Simulation summary

- ZnPd2La2 (P4/mbm, #127): r²SCAN calculated band gap 0.00 eV
- In3As2Sb (Pmn2_1, #31): HSEsol calculated band gap 0.00 eV
- ZnNiRhSc (F-43m, #216): r²SCAN calculated band gap 0.00 eV
- LaKCs2Cl6 (P2_1/c, #14): HSE calculated band gap 6.79 eV
- Mo3Se3I (R-3, #148): HSE calculated band gap 0.00 eV
- Ba2CuNiO4 (C2/m), -3% biaxial strain in the (001) plane: PBEsol+SOC calculated band gap 0.26 eV
- KPbAlCl6 (P312): HSE calculated band gap 4.96 eV
- TcW7AgBa23O48 (F-43m, #216): r2SCANh calculated band gap 1.68 eV
- KInSe2 (Fdd2): HSE06+D3 calculated band gap 2.46 eV [observed: KInSe2 (C2/c): optical gap = 2.71 eV (at an unstated temperature, from a Tauc plot of absorption, on a film)]
- TaPuBa2O6 (Fm-3m, #225): HSE calculated band gap 1.96 eV
- Zr2HfInRb4SbO12 (P3m1, #156): G0W0 with spin-orbit coupling calculated band gap 5.33 eV
- Cu3K2Ge5O14 (P-1, #2): HSE calculated band gap 3.75 eV
- CaF2 (Fm-3m): rev-vdW-DF2 calculated band gap 7.16 eV [observed: band gap = 11.8 eV (indirect)]
- SrBa2Si6 (R-3, #148): r²SCAN calculated band gap 0.00 eV
- ZnAgYLa (F-43m, #216), (110) surface plane, thickness t = 15.5 Å: LDA (VWN) calculated band gap 0.00 eV
- AlGaSe3 (Cc, #9): DD-r2SCANH with spin-orbit coupling calculated band gap 2.87 eV
- Al5Fe2Ta (I4/mmm, #139): r²SCAN calculated band gap 0.00 eV
- Na2PbI4 (P2/m): HSE calculated band gap 3.22 eV
- Hf7TaN4 (P3m1, #156), +0.8% (0001) biaxial strain: r²SCAN calculated band gap 0.00 eV
- Y3InS6 (R3): HSE calculated band gap 2.86 eV
- PuSrO3 (Imma, #74): HSE calculated band gap 3.09 eV
- O3-CrLiO2, +0.8% [0001] uniaxial strain: GGA-PBEsol (remark: not the ground state) calculated band gap 0.86 eV
- MoInO3 (R-3, #148): HSE calculated band gap 1.98 eV
- Sn2Pb2SeS3 (Cmmm, #65), uniaxial [001] strain of +1%, laterally clamped: N12 calculated band gap 0.00 eV
- BiKTe (P-3m1, #164): HSE06 with spin-orbit coupling calculated band gap 0.62 eV
- wolframite-type VInO4 (P2/c, #13): HSE calculated band gap 3.11 eV
- Sb16S3 (R-3m, #166): HSE calculated band gap 0.00 eV
- Ac4SeS3Cl4 (P-43m, #215): HSE calculated band gap 4.48 eV
- BeTe (P4_2/mnm, #136): HSE calculated band gap 2.63 eV [observed: BeTe (zincblende, F-43m): band gap = 2.7 eV]
- FeReGe (P6_3/mmc, #194), at the lattice parameters of MnFeGe: MGGAC calculated band gap 0.00 eV
- CsSe3 (P-1, #2), at the lattice parameters of CsS3: r²SCAN calculated band gap 0.90 eV
- Pd2BaSb2 (I4/mmm, #139): HSE calculated band gap 0.00 eV